Q: What does r²SCAN+rVV10 give for cubic Rb₂PtCl₆(110)/rhombohedral KNdTe₂(10-14)?
A: The W_sep is 0.27 J/m2, the shortest nearest-neighbor distance across the interface is 2.93 Å and the interface dipole potential step ΔV is 0.42 eV.

Task: estimate the DFT-r2SCAN result for CrTaB₂ (space group No. 38).
Answer: plasma frequency 4.89 eV, rms band velocity at the Fermi level 4.08 ×10⁵ m/s, ρ_0λ product 9.29 ×10⁻¹⁶ Ω m², minimum unscreened plasma frequency 4.27 eV, plasma frequency along the direction where it is highest 5.34 eV and resistivity scaling figure of merit ρλ for the best axis 7.71 ×10⁻¹⁶ Ω m²

Q: What does DFT-r2SCAN give for the (101) surface of BaCuSeF (space group P4/nmm) (ending in Se over CuF, from the bulk band edges)?
A: The surface IP is 3.84 eV.
In the lab, BaCuSeF (P4/nmm) shows a surface ionisation energy of 5.17 eV (film, XPS/UPS).

Task: estimate the DFT-r2SCAN result for In₂TlS₄ (space group No. 227).
Answer: magnetic moment 0.00 μB per atom

Task: estimate the DFT-r2SCAN result for Rh₂W (space group No. 63).
Answer: K_0 311 GPa

Task: estimate the DFT-r2SCAN result for GaCs₂P₃O₁₀ (space group No. 14).
Answer: density of states effective mass for electrons 0.50 mₑ, electron effective density of states (Nc) at 300 K 8.9e+18 cm⁻³, energy separation to the next conduction band 1.10 eV, effective hole mass 14 mₑ, valence-band density-of-states effective mass 8.2 mₑ and 300 K effective density of valence-band states N_V 5.9e+20 cm⁻³

Task: estimate the DFT-HSE06 result for In₂NaKCl₈ (space group No. 82).
Answer: computed energy gap 4.80 eV

Task: estimate the r²SCAN+U result for a (0 1 0)-oriented Ni₃CuO₄ surface (space group No. 65) (terminated by O over 2 Ni, from the bulk band edges).
Answer: surface IP 4.46 eV

Q: What does DFT-r2SCAN give for BiIr₂Mg₈ (space group No. 8)?
A: The E_form is -0.23 eV/atom.

Task: estimate the DFT-r2SCAN result for Zn₃Ir₂Ti₃ (space group No. 189).
Answer: worst-axis ρ_0λ 18.2 ×10⁻¹⁶ Ω m²

Q: What does DFT-r2SCAN give for Zn₂Y₃ (space group No. 127)?
A: The principal component of the electric field gradient at the zinc site is 4.57 ×10²¹ V/m², the η_Q(Zn) is 0.32, the absolute value of the nuclear quadrupole coupling constant of zinc is 13.5 MHz and the highest zero-field quadrupole resonance frequency of the Zn nuclei is 3.96 MHz.

Task: estimate the DFT-r2SCAN result for CoNi3 (space group P63/mmc).
Answer: E_form 0.02 eV/atom

Q: What does DFT-r2SCAN give for WVSe₂Te₂ (space group No. 156) (same cell size and shape as TaWSe₂Te₂)?
A: The DOS near E_F (about ±0.2 eV) is 0.124 states/eV per atom, the spin polarization around the Fermi energy is 73.10 % and the maximum atom-resolved spin moment is 1.209 Bohr magnetons.

Task: estimate the r²SCAN shifted to the HSE06 gap result for AlSc₃Li₄Se₈ (space group No. 166).
Answer: RI at 589 nm (polarization ⊥ c) 3.11 and refractive index at 589 nm for light polarized along c 2.71

Q: What does DFT-r2SCAN give for Zn₅YCa₄ (space group No. 123)?
A: The ε_1 at 633 nm is -3.0 and the imaginary part of the dielectric constant at a wavelength of 633 nm is 8.5.

Q: What does DFT-PBEsol give for WP₂ (space group No. 12) (-3% axial strain in the [100] direction)?
A: The DOS near E_F (about ±0.2 eV) is 0.263 states/eV per atom, the strain-induced change in total energy is 17.52 meV/atom and the stress along the uniaxial loading direction (positive for tension) is -13.19 GPa.

Task: estimate the DFT-r2SCAN result for PaBi₂Rb₃O₉ (space group No. 164).
Answer: E_form -1.95 eV/atom

Task: estimate the r²SCAN+rVV10 with HSE06 band edges result for O on Se's site in RbBSe3 (space group P21/c) (site 4e at 0.04 0.69 0.86) (remark: further charges may be stable).
Answer: trap level E_t − E_v (+1/0) 0.12 eV and trap depth E_c − E_t (+1/0) 2.38 eV

Q: What does r²SCAN+rVV10 and r²SCAN give for BiYSe₃ (space group No. 160)?
A: The frequency of the strongest IR mode is 105 1/cm, the I_IR of the strongest band is 719 km/mol, the sum of infrared (IR) band intensities is 1692 km/mol and the highest polar longitudinal optical phonon frequency is 228 1/cm.

Q: What does HSE06 with spin–orbit coupling give for the Hg₀.₂₅Mg₀.₇₅S₀.₈₇₅Te₀.₁₂₅–Al₀.₈₇₅Ga₀.₁₂₅P₀.₃₇₅Sb₀.₆₂₅ heterointerface, (110) orientation, at the in-plane lattice constant of InP (remark: this method failed a lab check: barrier for electrons)?
A: The conduction band discontinuity ΔE_c (positive if higher in the second layer) is 0.539 eV.

Task: estimate the DFT-PBEsol result for Ta₂Lu₃Y₃O₁₄ (space group No. 5).
Answer: computed energy gap 3.37 eV

Task: estimate the r²SCAN+rVV10 result for Sr4GaP4 (space group P42/nmc).
Answer: absolute value of the nuclear quadrupole coupling constant of gallium 3.81 MHz, highest zero-field quadrupole resonance frequency of the Ga nuclei 1.90 MHz, principal component of the electric field gradient at the phosphorus site 5.15 ×10²¹ V/m² and η_Q(P) 0.26

Q: What does r²SCAN+U give for Fe₂Ac₃LiO₉ (space group No. 164)?
A: The Fe local moment is 3.38 Bohr magnetons.

Q: What does r²SCAN+rVV10 give for MnMg₂Te₃ (space group No. 9)?
A: The energy above the hull (EAH) is 16 meV/atom, the atomisation energy per atom is 3.29 eV/atom, the mass density is 4.13 g cm⁻³ and the E_form (SOC) is -0.850 eV/atom.

Q: What does r²SCAN+D4 give for moncheite (PtTe₂)?
A: The sliding energy barrier is 6.92 meV/Å² and the interlayer slip barrier (harder-to-shear interface if there are two) is 6.92 meV/Å².

Task: estimate the r²SCAN+U result for the random-alloy phase of Ca₀.₆₂₅Sr₀.₃₇₅V₄O₉ (space group No. 85).
Answer: mean nearest-neighbour Ca–O distance 2.45 Å and mean nearest-neighbour Sr–O distance 2.55 Å

Task: estimate the MACE-MPA-0 (machine-learned potential) result for Sn₂GaAu₂ (space group No. 36) (+1.2% axial strain in the [010] direction).
Answer: strain-induced change in total energy 0.401 meV/atom and stress along the uniaxial loading direction (positive for tension) 0.430 GPa

Task: estimate the DFT-r2SCAN result for MnFe4Hg (space group P4/nmm).
Answer: cell volume per atom 13.9 Å^3/atom

Task: estimate the DFT-r2SCAN result for Mo₃W₂Ta₃ (space group No. 71) (+1.6% axial strain in the [010] direction).
Answer: cell parameter a 3.194 Å, length of lattice vector b 4.597 Å, lattice parameter c 18.07 Å, mass density 15.00 g cm⁻³, mean distance to the closest neighbouring atom 2.726 Å and min. W–1NN distance 2.684 Å

Q: What does DFT-r2SCAN give for Cu₂O₃ (space group No. 65)?
A: The unscreened Drude plasma energy is 2.31 eV, the unscreened plasma energy (minimum over polarisation directions) is 1.14 eV, the lowest plasmon energy is 5.32 eV, the solar-weighted absorptance of an optically thick sample is 52 %, the luminous transmittance T_lum for a 10 nm thin film is 34 % and the hyperbolic bandwidth is 0.28 eV.

Q: What does DFT-r2SCAN give for half-Heusler SnPtTi (space group No. 216) (at T = 300 K)?
A: The median heat-carrier MFP is 140 nm, the median v_g (heat carriers) is 2.4 km s⁻¹ and the thermal-conductivity-weighted median phonon lifetime is 48 ps.

Task: estimate the HSE06 with spin–orbit coupling result for the GaAs–In₀.₂₅Al₀.₀₆₂₅Ga₀.₆₈₇₅As₀.₅P₀.₅ heterointerface, (001) orientation, at the in-plane lattice constant of GaAs.
Answer: conduction band discontinuity ΔE_c (positive if higher in the second layer) 0.107 eV, valence band discontinuity ΔE_v (positive if higher in the first layer) 0.218 eV, computed band gap of the first layer 1.30 eV and computed band gap of the second layer 1.63 eV